First-principles data

When A-type Y2O3 [P-3m1] is calculated with DFT-HSE06, the εs is 19.1. Experimentally, Y2O3 (Ia-3) has a static permittivity of 15 (approximate value).

When BiBr2Li3Se2 [R-3m] is calculated with r2SCAN+D4, the εs is 44.3.

When GaLaO4Sr [I4mm] is calculated with DFT-PBEsol, the εs is 31.9. Experimentally, GaLaO4Sr (I4/mmm) has a static permittivity of 22 (300 K, at 10 GHz).

We ran DFT-r2SCAN on LiMoNbO6 [R3] and found that its εs is 28.9.

We ran DFT-PBE on Al3ScN4 [P-43m] and found that its εs is 10.1. Measurements on Sc0.25Al0.75N (alloy, wurtzite, P63mc) find a static permittivity of 22 (film, along c, 300 K, capacitance-voltage).

We ran DFT-r2SCAN on CsI2O6Tl [R3m] and found that its εs is 17.7.

When Na8O3S [Pm-3m] is calculated with DFT-PBE, the εs is 8.8.

We ran DFT-PBEsol on MgO3Si [C2/m] and found that its εs is 7.5. When MgO3Si (phase not stated) is measured, the static permittivity is 6 (ceramic, at 1 MHz).

When Al2As2InSb [I-4m2] is calculated with DFT-PBEsol (remark: doubtful), the εs is 14.8.

We ran DFT-PBE on Cs2O [R-3m] (-3% biaxial strain parallel to (0001), zero out-of-plane strain) (remark: doubtful) and found that its εs is 11.9.

We ran DFT-HSE06 on FrLaO2 [P4/nmm] and found that its εs is 14.1.

When IO4Y [Pca2_1] is calculated with DFT-r2SCAN, the εs is 13.3.

We ran r2SCAN+rVV10 on K2NiTe2 [Immm] and found that its εs is 9.8.

We ran DFT-PBEsol on Ca2F6Sr [P-3m1] (biaxially strained by -3.6% in the (0001) plane) and found that its εs is 7.4.

When BLi3N2 [C2/m] is calculated with r2SCAN+rVV10, the εs is 26.5.

We ran DFT-PBEsol on Al2MgSe4 spinel and found that its εs is 11.7.

When Mg4N4Zr [P-43m] (biaxially strained by +0.5% in the (001) plane) is calculated with DFT-PBE, the εs is 12.4.

When As2OSi2 [Cmc2_1] is calculated with DFT-PBEsol, the εs is 12.0.

We ran DFT-r2SCAN on ordered Sc0.6Ga0.2Al0.2N [Cm] and found that its εs is 62.4.

We ran DFT-r2SCAN on BrO4Y3 [R-3m] and found that its εs is 21.7.

We ran r2SCAN+rVV10 on BeO6Si2Zn [R-3] and found that its εs is 5.6.

When hexagonal GaInO3 (under 1.5 GPa pressure) is calculated with DFT-PBEsol, the εs is 12.3.

We ran DFT-PBEsol on N4Zr3 [Fd-3m] (remark: doubtful) and found that its εs is 113.4. In the lab, N4Zr3 (amorphous) shows a static permittivity of 36 (film, grown by atomic layer deposition).

When Cl4KRb2Tl [R-3m] is calculated with r2SCAN+rVV10, the εs is 11.0.